Computed values

crystal	space group	system	theory	remark	result	lab value
SrPd$_{2}$SiP	I4mm	-	r²SCAN	-	mass per unit volume 6.643 g/cm³; mean NN distance 2.554 Å; cell parameter a 4.260 Å; lattice parameter c 9.904 Å; average nearest-neighbor distance at the 5-coordinate Si site 2.439 Å	-
Ti$_{3}$Ni$_{2}$Rh$_{2}$	C2/m	-	r²SCAN	-	Ti 3d projected DOS at the Fermi level (states/eV per Ti atom) 0.98; Ni 3d projected DOS at the Fermi level (states/eV per Ni atom) 0.42; Rh 4d projected DOS at the Fermi level (states/eV per Rh atom) 0.35	-
CaScSn	P4/nmm	-	r²SCAN	-	Ca 3d projected DOS at the Fermi level (states/eV per Ca atom) 0.086; Sc 3d projected DOS at the Fermi level (states/eV per Sc atom) 0.31; Sn 5s projected DOS at the Fermi level (states/eV per Sn atom) 0.00; Sn 5p projected DOS at the Fermi level (states/eV per Sn atom) 0.044	-
3R-Ta$_{2}$CS$_{2}$	R-3m	-	r2SCAN+SOC	The undoped crystal's own electrons and holes change the coefficient by 10 μV/K or more up to 10²¹ per cm³ at 300 K, up to 10²¹ at 600 K and up to 10²¹ at 900 K, and the second set's often at heavier doping and lower temperature too. Those values, of which some even have their sign reversed, hang on the overlap, and on giving electrons and holes the same relaxation time. r2SCAN can close a real gap	intrinsic a-axis conductivity per unit relaxation time (σ$_{a}$/τ) at T = 300 K 490 ×10¹⁸ per Ω m s; intrinsic a-axis conductivity per unit relaxation time (σ$_{a}$/τ) at T = 600 K 480 ×10¹⁸ per Ω m s; intrinsic a-axis conductivity per unit relaxation time (σ$_{a}$/τ) at T = 900 K 480 ×10¹⁸ per Ω m s; conductivity-to-relaxation-time ratio (undoped, c direction, 300 K) 49 ×10¹⁸ per Ω m s; conductivity-to-relaxation-time ratio (undoped, c direction, 600 K) 49 ×10¹⁸ per Ω m s; conductivity-to-relaxation-time ratio (undoped, c direction, 900 K) 50 ×10¹⁸ per Ω m s	-
SrMg$_{2}$Au	Cmcm	-	r²SCAN	-	bulk elastic modulus 38 GPa	-
Ba$_{3}$Al$_{2}$F$_{12}$	Pnnm	-	r²SCAN	-	electron effective mass m$_{e}$* along the b direction 0.50 m₀; electron effective mass along the a axis 0.50 m₀; electron effective mass along c 0.51 m₀	-
Mo2P4O15	P21/c	-	r2SCAN+U	-	formation energy -2.3 eV/atom	-
C$_{10}$H$_{8}$N$_{4}$	P-1	-	r2SCAN+rVV10 shifted to the HSE06 gap	-	direct optical absorption onset E$_{onset}$ at 1 μm⁻¹ 3.44 eV; calculated energy difference ΔE (absorption onset minus band gap) 0.36 eV; direct optical absorption onset E$_{onset}$ at 10 μm⁻¹ 4.11 eV; absorption coefficient at 589 nm from direct transitions 0.00 per μm; theoretical maximum power conversion efficiency of a 0.5 μm thick solar cell from direct absorption 1.6 %	-
Gd6IrO12	R-3	-	r²SCAN	-	V$_{zz}$(Gd) -25.0 ×10²¹ V/m²; η of the EFG at Gd 0.40; Gd quadrupolar coupling magnitude 768 MHz; highest NQR transition frequency for Gd 394 MHz	-
tungsten diselenide monolayer with an amorphous tantalum pentoxide overlayer	-	-	r²SCAN	a learned potential made the glass; this method failed its lab check	dielectric layer mass density 6.855 g/cm³; optical dielectric constant of the insulator 3.909	-
Mg$_{5}$Zn$_{4}$	P6$_{3}$/mcm	-	r²SCAN	-	unscreened Drude plasma frequency ħω_p 6.81 eV; minimum Drude plasma frequency over polarization directions 6.68 eV; lowest plasmon energy 11.58 eV; plasmonic quality factor −ε$_{1}$/ε$_{2}$ at 633 nm 2.1; solar-weighted absorptance of an optically thick sample 12 %; T$_{lum}$ (film thickness 10 nm) 18 %	-
RbMgCl$_{3}$	Pm-3m	-1% isotropic strain within the (110) plane	HSE	-	minimum optical phonon frequency ω$_{min}$ at the Γ point (imaginary modes negative) 66.65 cm⁻¹	-
LiNaSO$_{4}$	I-4	-	r2SCAN+D3(BJ)	-	minimum optical phonon frequency ω$_{min}$ at the Γ point (imaginary modes negative) 104.5 cm⁻¹; relative permittivity ε$_{r}$ (electronic contribution, averaged over directions) 2.083; direction-averaged n(0) 1.443; n$_{e}$ − n$_{o}$ 0.002	LiNaSO4 (P31c): refractive index 1.495 (powder, at 589 nm, along c, grain immersion in white light)
InICl2	C2/m	-	r2SCAN+rVV10	-	E$_{hull}$ 2 meV/atom; energy of cohesion 2.86 eV/atom; mass per unit volume 4.22 g/cm³; SOC-corrected formation energy -1.172 eV/atom	-
β-AlGaO$_{3}$/β-Al$_{0.25}$In$_{0.25}$Ga$_{1.5}$O$_{3}$ heterojunction, coherently strained to (010)-oriented β-Al$_{0.5}$Ga$_{1.5}$O$_{3}$	-	-	a dielectric-dependent hybrid+SOC	this method failed a lab check: barrier for holes	valence band lineup (β-AlGaO$_{3}$ measured from β-Al$_{0.25}$In$_{0.25}$Ga$_{1.5}$O$_{3}$) -0.029 eV	-
Ni$_{3}$(AsO$_{4}$)$_{2}$	P-1	-	r2SCAN+U	-	m$_{e}$* (19° from [1−1−1]) 0.41 m₀; m$_{e}$* (22° from [11−1]) 0.42 m₀; m$_{e}$* (16° from [1−11]) 0.43 m₀	-
Ni$_{3}$CrSe$_{2}$S$_{2}$	Cmm2	-	r²SCAN	-	plasma frequency 1.92 eV; rms Fermi velocity ⟨v_F²⟩^(1/2) 1.85 ×10⁵ m/s; ρλ 27.2 ×10⁻¹⁶ Ω m²; minimum plasma energy ħω_p 1.87 eV; ħω_p (max) 1.98 eV; ρ$_{0λ}$ along the best axis 25.3 ×10⁻¹⁶ Ω m²	-
LuAu$_{3}$	Pmmn	-	r²SCAN	-	interband contribution to ε$_{2}$ at 0.5 eV 66; interband contribution to ε$_{2}$ at 0.75 eV 62; interband contribution to ε$_{2}$ at 1 eV 30; interband contribution to ε$_{2}$ at 1.25 eV 22; interband contribution to ε$_{2}$ at 1.5 eV 17; interband contribution to ε$_{2}$ at 2 eV 15	-
GaSnCu2P4	I-4	-	MACE-MPA-0 (machine-learned potential)	-	minimum optical phonon frequency ω$_{min}$ at the Γ point (imaginary modes negative) 82.04 cm⁻¹	-
Y$_{2}$O$_{3}$	Ia-3	temperature: 300	Boltzmann equation in PET-MAD, on a structure that the potential relaxed and DFT didn't	-	relative contribution of four-phonon processes to the scattering of heat-carrying modes at 300 K, from the Boltzmann transport equation with a machine-learned potential 2.1 %; Λ$_{50}$ at 300 K (phonon BTE, MLIP) 119.2 nm; MLIP lattice thermal conductivity in the a direction at 300 K from the phonon BTE 12.32 W m-1 K-1; phononic thermal conductivity κ$_{ph}$ parallel to the crystallographic b axis at 300 K from the BTE with a machine learning potential (MLP) 12.32 W m-1 K-1; κ$_{ph}$ ∥ c (300 K, BTE, ML potential) 12.32 W m-1 K-1	thermal conductivity 13 W/(m K) (bixbyite, 300 K), thermal conductivity 13.4 W/(m K) (cubic, single crystal)
RbSnIO$_{6}$	P6$_{3}$22	-	r²SCAN	-	ω$_{max}$ 710 cm⁻¹; highest zone-center longitudinal optical phonon frequency 709 cm⁻¹; average phonon frequency 370 cm⁻¹; Debye temp. (from avg. phonon frequency) 709 K; largest phonon band gap 83 cm⁻¹; ZPE 68.7 meV/atom	-
NaTl2CrBr6	P21/c	-	r2SCAN+U+rVV10	-	shortest Cr–Br distance 2.52 Å; shortest Na–Br distance 2.87 Å; shortest Tl–Br distance 3.29 Å	-
ordered Mg$_{2.5}$Zn$_{0.5}$Au$_{2}$	P4/mmm	-	r²SCAN	-	hyperbolic window width 0.00 eV; average imaginary part of the interband relative permittivity (800–2500 nm) 41	-
Ir$_{2}$Zn$_{2}$B	P4/mbm	-	PET-OMat-S (machine-learned potential)	-	polycrystalline shear modulus in the Voigt-Reuss-Hill approximation 66.68 GPa; aggregate Young's modulus Y (VRH) 178.9 GPa; second-order elastic constant C$_{11}$ 315.9 GPa; second-order elastic constant C$_{12}$ 202.6 GPa; second-order elastic constant C$_{13}$ 108.2 GPa; second-order elastic constant C$_{33}$ 261.9 GPa	-
Sr$_{2}$Ca(BO$_{3}$)$_{2}$	C2/m	at 600 kelvin	r²SCAN	-	cutoff frequency for 50% of the phonon heat transport in 100 nm grains 74 cm⁻¹; cutoff frequency for 90% of the phonon heat transport in 100 nm grains 329 cm⁻¹	-
NaUO2Br2	Amm2	-	r2SCAN+U	-	calculated E$_{g}$ (direct) 2.22 eV; calculated E$_{g}$ (with SOC) 1.91 eV	-
SmScSe$_{3}$	Cmcm	-	r2SCAN shifted to the HSE06 gap	4f levels left out	calculated energy difference ΔE (absorption onset minus band gap) 1.02 eV; direct optical absorption onset E$_{onset}$ at 10 μm⁻¹ 2.76 eV; absorption coefficient at 589 nm from direct transitions 4.4 per μm; theoretical maximum power conversion efficiency of a 0.5 μm thick solar cell from direct absorption 9.5 %	-
NbRhAu	I4mm	-	GGA-PBEsol	-	(ρλ)_ab 13.06 10⁻¹⁶ Ω m²; ρλ along the c-axis 12.78 10⁻¹⁶ Ω m²	-
NiSn(PO$_{4}$)$_{2}$	P2$_{1}$/m	-	r2SCAN+U	-	net magnetization 0.0 μ_B/atom	-
Zr$_{2}$FePtSb$_{2}$	I-42d	-	r²SCAN	-	mean LO phonon frequency ω$_{LO}$ 32 meV	-
Au$_{2}$SnF$_{8}$	P-1	at 300 kelvin	r2SCAN+rVV10	-	lattice contribution to the thermal conductivity 1.7 W m-1 K-1; isotope-pure lattice thermal conductivity (LTC) 1.7 W m-1 K-1; lattice thermal conductivity including grain-boundary scattering (100 nm grains) 1.5 W m-1 K-1; phonon thermal diffusivity D$_{ph}$ 0.68 mm²/s; volumetric heat capacity at constant volume 2.45 MJ/(m³ K); anharmonic phonon linewidth as a percentage of phonon frequency (weighted by heat capacity) 3.6	-
Ba2YTaO6	I4/m	-	r2SCAN+SOC	-	spin-orbit-induced spin splitting in the valence band 0.00 meV; valence-band linear Rashba/Dresselhaus spin-splitting coefficient 0.00 eV Å; split-off gap in the conduction band 0.24 eV; CB spin splitting 0.00 meV; conduction band spin splitting parameter α$_{c}$ 0.00 eV Å	-